Calculated properties

- triclinic C20H20Cu5N6O14 [No. 2]: r2SCAN+rVV10 G-modulus 11.2 GPa, E-modulus 28.8 GPa, Poisson coefficient 0.28, crystal density 2.38 g/cm³, bulk modulus (K) 19.0 GPa, universal anisotropic index 4.4
- cubic Ba4SiP4 [No. 218]: r2SCAN+rVV10 G-modulus 23.0 GPa, E-modulus 59.1 GPa, Poisson coefficient 0.28, crystal density 4.22 g/cm³, bulk modulus (K) 45.4 GPa, universal anisotropic index 0.43
- cubic CsHg2F6 [No. 225]: DFT (r2SCAN) G-modulus 21 GPa, E-modulus 57 GPa
- trigonal LuAu3O6 [No. 152]: DFT (r2SCAN) G-modulus 38 GPa, E-modulus 101 GPa
- tetragonal Y2Pt2In [No. 127]: DFT (r2SCAN) G-modulus 38.1 GPa, E-modulus 102 GPa, Poisson coefficient 0.34, crystal density 10.3 g/cm³, bulk modulus (K) 107 GPa, universal anisotropic index 0.34
- CaMg3Si4O12 [C2]: DFT (r2SCAN) G-modulus 66.1 GPa, E-modulus 163 GPa, Poisson coefficient 0.24, crystal density 3.20 g/cm³, bulk modulus (K) 94.1 GPa, universal anisotropic index 0.98
- rhombohedral Pd3Te2 [No. 155]: DFT (r2SCAN) G-modulus 33 GPa, E-modulus 88 GPa
- tetragonal BiAlTeCl4 [No. 82]: DFT (r2SCAN) G-modulus 6 GPa, E-modulus 15 GPa
- AgZnScF6 [P-31c]: DFT (r2SCAN) G-modulus 14.9 GPa, E-modulus 40.6 GPa, Poisson coefficient 0.37, crystal density 4.30 g/cm³, bulk modulus (K) 42.2 GPa, universal anisotropic index 1.5
- rhombohedral MnCr2SnO6 [No. 146]: r2SCAN+U G-modulus 92.8 GPa, E-modulus 241 GPa, Poisson coefficient 0.30, crystal density 5.78 g/cm³, bulk modulus (K) 195 GPa, universal anisotropic index 0.08
- ScHf4Ti [C2]: DFT (r2SCAN) G-modulus 58.2 GPa, E-modulus 146 GPa, Poisson coefficient 0.26, crystal density 10.3 g/cm³, bulk modulus (K) 99.6 GPa, universal anisotropic index 0.00
- orthorhombic NbB [No. 62]: DFT (r2SCAN) G-modulus 209 GPa, E-modulus 500 GPa, Poisson coefficient 0.19, crystal density 7.53 g/cm³, bulk modulus (K) 273 GPa, universal anisotropic index 0.06 [experimental value: NbB (δ, CrB type, Cmcm): density = 7570 kg/m³]
- cubic TiW3 [No. 225]: DFT (r2SCAN) G-modulus 89.4 GPa, E-modulus 241 GPa, Poisson coefficient 0.35, crystal density 15.8 g/cm³, bulk modulus (K) 262 GPa, universal anisotropic index 0.05
- PuSe [R-3m]: DFT (r2SCAN) G-modulus 43.8 GPa, E-modulus 107 GPa, Poisson coefficient 0.22, crystal density 10.5 g/cm³, bulk modulus (K) 62.3 GPa, universal anisotropic index 2.8 [experimental value: PuSe (Fm-3m): bulk modulus = 98 GPa (high-pressure experiment)]
- trigonal Cu2InGaO4 [No. 164]: DFT (r2SCAN) G-modulus 46.8 GPa, E-modulus 127 GPa, Poisson coefficient 0.36, crystal density 6.36 g/cm³, bulk modulus (K) 143 GPa, universal anisotropic index 2.2
- trigonal Tl2GeAs2S6 [No. 147]: r2SCAN+rVV10 G-modulus 20 GPa, E-modulus 51 GPa